Simulation summary

Calculations on NbMoS4 in C2/m with PBE+D3(BJ) yield a volume of 17.9 Å³ per atom.

With DFT (PBEsol), we obtain for HgCdS2 in R3m a volume of 25.2 Å³ per atom.

With DFT (PBE), we obtain for trigonal AgPdAuIn in #156 a volume of 21.3 Å³ per atom.

Calculations on monoclinic Y2C3N6 in #12 with r2SCAN meta-GGA yield a volume of 12.8 Å³ per atom.

With r2SCAN meta-GGA, we obtain for rhombohedral Sb in R-3m a volume of 31.6 Å³ per atom. Experiment gives it a volume of 29.96 Å³/atom (4 K, diffraction).

Calculations on ScTaN2 in P63/mmc with r2SCAN meta-GGA yield a volume of 10.7 Å³ per atom.

Calculations on cubic CrLiK2F6 in #225 with r²SCAN+U yield a volume of 12.5 Å³ per atom.

Calculations on orthorhombic SnZr2Hf3Sb3 in #63 with r2SCAN meta-GGA yield a volume of 21.9 Å³ per atom.

With DFT (PBE), we obtain for trigonal Al6PN5 in #157 a volume of 11.9 Å³ per atom.

Calculations on tetragonal Pt4Mg2Si in #139 with r2SCAN meta-GGA yield a volume of 15.5 Å³ per atom.

With r²SCAN+rVV10, we obtain for La2SeCl2F2 in R-3m a volume of 22.5 Å³ per atom.

Calculations on cubic PtRhP in #216 with DFT (PBEsol) yield a volume of 14.4 Å³ per atom.

With PBE+D3(BJ), we obtain for trigonal ordered In0.75Ga0.25Se in #156 ([11-20] axis strained uniaxially by +2%) a volume of 28.5 Å³ per atom.

With r2SCAN meta-GGA, we obtain for HfS2 in R-3m a volume of 24.1 Å³ per atom.

Calculations on tetragonal MnK2Br6 in #128 with r²SCAN+rVV10 yield a volume of 29.0 Å³ per atom.

Calculations on Ta4ReP5 in I4/m with r2SCAN meta-GGA yield a volume of 16.0 Å³ per atom.

Calculations on trigonal Bi2Cu3 in #164 with DFT (PBE) yield a volume of 20.9 Å³ per atom.

Calculations on α-Ti in #194 (at a pressure of 3 GPa) with optB88-vdW yield a volume of 16.6 Å³ per atom. In experiments on Ti (P63/mmc) at ambient pressure, the volume is 17.66 Å³/atom (diffraction).

With r2SCAN meta-GGA, we obtain for rhombohedral LuAlB2O6 in #148 a volume of 9.5 Å³ per atom.

With r2SCAN meta-GGA, we obtain for triclinic W3TiO8 in #1 a volume of 11.0 Å³ per atom.

Calculations on tetragonal MnMgPF in #129 with r2SCAN meta-GGA yield a volume of 18.0 Å³ per atom.

With DFT (PBEsol), we obtain for tetragonal AlRhRuMo in #99 a volume of 13.7 Å³ per atom.

Calculations on trigonal Zr3Si6C6N4 in #164 with DFT (PBE) yield a volume of 11.1 Å³ per atom.

With r2SCAN meta-GGA, we obtain for monoclinic NbHf2YO8 in #13 a volume of 11.7 Å³ per atom.